Simulation summary

Formula; Symmetry; Theory; Result; observed
Ni3Sc2Si4; Cmce; r²SCAN; "distance to the convex hull 25 meV atom⁻¹; E_coh 5.29 eV/atom; total DOS at the Fermi energy 0.46 per eV per atom; bare Sommerfeld coefficient 9.81 mJ/(mol K²); ρ_calc 5.20 g/cc"; -
Cu2SrLi2As2; R-3m; r²SCAN; "distance to the convex hull 0.0 meV atom⁻¹; E_coh 3.40 eV/atom; total DOS at the Fermi energy 0.11 per eV per atom; bare Sommerfeld coefficient 1.75 mJ/(mol K²); ρ_calc 5.04 g/cc"; -
Ag2InGeSe4; Pmn21; r²SCAN+rVV10; "distance to the convex hull 96 meV atom⁻¹; E_coh 3.27 eV/atom; total DOS at the Fermi energy 0.16 per eV per atom; bare Sommerfeld coefficient 3.04 mJ/(mol K²); ρ_calc 5.62 g/cc"; -
Sc4Pd3In; R-3m; r²SCAN; "distance to the convex hull 30 meV atom⁻¹; E_coh 4.65 eV/atom; total DOS at the Fermi energy 0.51 per eV per atom; bare Sommerfeld coefficient 9.60 mJ/(mol K²); ρ_calc 6.72 g/cc"; -
Bi2Sn3AuSr3; P-62m; r²SCAN+rVV10; "distance to the convex hull 51 meV atom⁻¹; E_coh 3.47 eV/atom; total DOS at the Fermi energy 0.47 per eV per atom; bare Sommerfeld coefficient 9.99 mJ/(mol K²); ρ_calc 7.46 g/cc; ΔE_f with SOC -0.681 eV/atom"; -
Ag2Sc2La; P4/mbm; r²SCAN; "distance to the convex hull 121 meV atom⁻¹; E_coh 3.65 eV/atom; total DOS at the Fermi energy 0.91 per eV per atom; bare Sommerfeld coefficient 10.65 mJ/(mol K²); ρ_calc 6.15 g/cc"; -
Mn2P5O15; P2/c; r²SCAN+U; "distance to the convex hull 32 meV atom⁻¹; total DOS at the Fermi energy 0.13 per eV per atom; bare Sommerfeld coefficient 6.8 mJ/(mol K²); ρ_calc 3.06 g/cc"; -
SnPt4Sr2As3; P-4m2; r²SCAN; "distance to the convex hull 127 meV atom⁻¹; E_coh 4.62 eV/atom; total DOS at the Fermi energy 0.60 per eV per atom; bare Sommerfeld coefficient 14.0 mJ/(mol K²); ρ_calc 10.39 g/cc; ΔE_f with SOC -0.779 eV/atom"; -
MgSc2La; P4mm; r²SCAN; "distance to the convex hull 72 meV atom⁻¹; E_coh 3.41 eV/atom; total DOS at the Fermi energy 0.85 per eV per atom; bare Sommerfeld coefficient 8.00 mJ/(mol K²); ρ_calc 3.79 g/cc"; -
AlGa2Ag; R3m; r²SCAN; "distance to the convex hull 92 meV atom⁻¹; E_coh 2.96 eV/atom; total DOS at the Fermi energy 0.35 per eV per atom; bare Sommerfeld coefficient 3.32 mJ/(mol K²); ρ_calc 6.73 g/cc"; -
Mo3S4; R-3; r²SCAN; "distance to the convex hull 51 meV atom⁻¹; E_coh 4.89 eV/atom; total DOS at the Fermi energy 0.58 per eV per atom; bare Sommerfeld coefficient 9.52 mJ/(mol K²); ρ_calc 5.11 g/cc"; Sommerfeld coefficient 28 mJ/(mol K²) for Mo6S8 (Chevrel, heat capacity), density 5.2 g/cm³ (X-ray density from lattice parameters)
Ir7Zr4Si6; Im-3m; r²SCAN; "distance to the convex hull 0.0 meV atom⁻¹; E_coh 7.00 eV/atom; total DOS at the Fermi energy 0.21 per eV per atom; bare Sommerfeld coefficient 8.3 mJ/(mol K²); ρ_calc 11.89 g/cc; ΔE_f with SOC -1.061 eV/atom"; -
Mg2Ag2AsO6; C2/m; r²SCAN; "distance to the convex hull 88 meV atom⁻¹; E_coh 4.20 eV/atom; total DOS at the Fermi energy 0.23 per eV per atom; bare Sommerfeld coefficient 6.1 mJ/(mol K²); ρ_calc 5.41 g/cc"; -
NiMg5La; Cmcm; r²SCAN; "distance to the convex hull 7 meV atom⁻¹; E_coh 2.58 eV/atom; total DOS at the Fermi energy 0.35 per eV per atom; bare Sommerfeld coefficient 5.74 mJ/(mol K²); ρ_calc 3.39 g/cc"; -
Zn3La4; R-3m; r²SCAN; "distance to the convex hull 75 meV atom⁻¹; E_coh 3.09 eV/atom; total DOS at the Fermi energy 1.17 per eV per atom; bare Sommerfeld coefficient 19.25 mJ/(mol K²); ρ_calc 6.16 g/cc"; -
Sn2AlPd9; P4/mmm; r²SCAN; "distance to the convex hull 23 meV atom⁻¹; E_coh 4.45 eV/atom; total DOS at the Fermi energy 0.61 per eV per atom; bare Sommerfeld coefficient 17.3 mJ/(mol K²); ρ_calc 10.89 g/cc; ΔE_f with SOC -0.523 eV/atom"; -
Sn3Pd12Mo; P4/mmm; r²SCAN; "distance to the convex hull 30 meV atom⁻¹; E_coh 4.40 eV/atom; total DOS at the Fermi energy 0.33 per eV per atom; bare Sommerfeld coefficient 12.3 mJ/(mol K²); ρ_calc 11.39 g/cc; ΔE_f with SOC -0.362 eV/atom"; -
Ga5Pd2Sc4; P2/m; r²SCAN; "distance to the convex hull 121 meV atom⁻¹; E_coh 4.19 eV/atom; total DOS at the Fermi energy 0.51 per eV per atom; bare Sommerfeld coefficient 13.3 mJ/(mol K²); ρ_calc 6.17 g/cc"; -
MnCoNi2; P4/mmm; r²SCAN; "distance to the convex hull 51 meV atom⁻¹; E_coh 4.44 eV/atom; total DOS at the Fermi energy 0.50 per eV per atom; bare Sommerfeld coefficient 4.72 mJ/(mol K²); ρ_calc 8.41 g/cc"; -
Sn5Ni3Sb; P2/m; r²SCAN; "distance to the convex hull 77 meV atom⁻¹; E_coh 3.73 eV/atom; total DOS at the Fermi energy 0.42 per eV per atom; bare Sommerfeld coefficient 8.82 mJ/(mol K²); ρ_calc 7.92 g/cc; ΔE_f with SOC -0.083 eV/atom"; -
Ag3Sc5; P63/mcm; r²SCAN; "distance to the convex hull 70 meV atom⁻¹; E_coh 3.74 eV/atom; total DOS at the Fermi energy 1.31 per eV per atom; bare Sommerfeld coefficient 24.72 mJ/(mol K²); ρ_calc 5.33 g/cc"; -
W3VTa; Cmcm; r²SCAN; "distance to the convex hull 46 meV atom⁻¹; E_coh 7.38 eV/atom; total DOS at the Fermi energy 0.51 per eV per atom; bare Sommerfeld coefficient 6.00 mJ/(mol K²); ρ_calc 16.6 g/cc; ΔE_f with SOC -0.065 eV/atom"; -
MgGa2Al6; C2/m; r²SCAN; "distance to the convex hull 79 meV atom⁻¹; E_coh 3.19 eV/atom; total DOS at the Fermi energy 0.35 per eV per atom; bare Sommerfeld coefficient 7.47 mJ/(mol K²); ρ_calc 3.60 g/cc"; -
FeMnCrGe; F-43m; r²SCAN; "distance to the convex hull 70 meV atom⁻¹; E_coh 3.86 eV/atom; total DOS at the Fermi energy 0.62 per eV per atom; bare Sommerfeld coefficient 5.84 mJ/(mol K²); ρ_calc 7.74 g/cc"; -
MnHf3Te8; R-3m; r²SCAN+rVV10; "distance to the convex hull 39 meV atom⁻¹; E_coh 4.43 eV/atom; total DOS at the Fermi energy 0.30 per eV per atom; bare Sommerfeld coefficient 8.4 mJ/(mol K²); ρ_calc 7.26 g/cc; ΔE_f with SOC -0.800 eV/atom"; -
BaNi5As2; Immm; r²SCAN; "distance to the convex hull 189 meV atom⁻¹; E_coh 4.17 eV/atom; total DOS at the Fermi energy 0.72 per eV per atom; bare Sommerfeld coefficient 13.60 mJ/(mol K²); ρ_calc 7.78 g/cc"; -
PtIr2Sc4; R-3m; r²SCAN; "distance to the convex hull 8 meV atom⁻¹; E_coh 6.23 eV/atom; total DOS at the Fermi energy 0.50 per eV per atom; bare Sommerfeld coefficient 8.26 mJ/(mol K²); ρ_calc 9.58 g/cc; ΔE_f with SOC -1.065 eV/atom"; -
Cu2Bi2CaO4Se2; I4/mmm; r²SCAN+rVV10; "distance to the convex hull 53 meV atom⁻¹; E_coh 4.20 eV/atom; total DOS at the Fermi energy 0.46 per eV per atom; bare Sommerfeld coefficient 11.9 mJ/(mol K²); ρ_calc 7.07 g/cc; ΔE_f with SOC -1.185 eV/atom"; -
AgNi2Y5; I4/mcm; r²SCAN; "distance to the convex hull 18 meV atom⁻¹; E_coh 4.36 eV/atom; total DOS at the Fermi energy 1.09 per eV per atom; bare Sommerfeld coefficient 20.64 mJ/(mol K²); ρ_calc 5.78 g/cc"; -
AmMnS3; Pnma; r²SCAN; "distance to the convex hull 9 meV atom⁻¹; E_coh 4.33 eV/atom; total DOS at the Fermi energy 0.51 per eV per atom; bare Sommerfeld coefficient 6.00 mJ/(mol K²); ρ_calc 6.86 g/cc; ΔE_f with SOC -1.472 eV/atom"; -
zirconium(IV) telluride (ZrTe2); C2/m; r²SCAN+rVV10; "distance to the convex hull 80 meV atom⁻¹; E_coh 4.64 eV/atom; total DOS at the Fermi energy 0.08 per eV per atom; bare Sommerfeld coefficient 0.57 mJ/(mol K²); ρ_calc 6.17 g/cc; ΔE_f with SOC -0.972 eV/atom"; ZrTe2 (P-3m1): cohesive energy 4.58 eV per atom (heats of formation), density 6.38 g/cm³, formation enthalpy -294.1 kJ/mol (powder, 298.15 K, fluorine combustion calorimetry)
ZrNbGaC; P-6m2; r²SCAN; "distance to the convex hull 34 meV atom⁻¹; E_coh 6.36 eV/atom; total DOS at the Fermi energy 0.33 per eV per atom; bare Sommerfeld coefficient 3.08 mJ/(mol K²); ρ_calc 7.09 g/cc"; -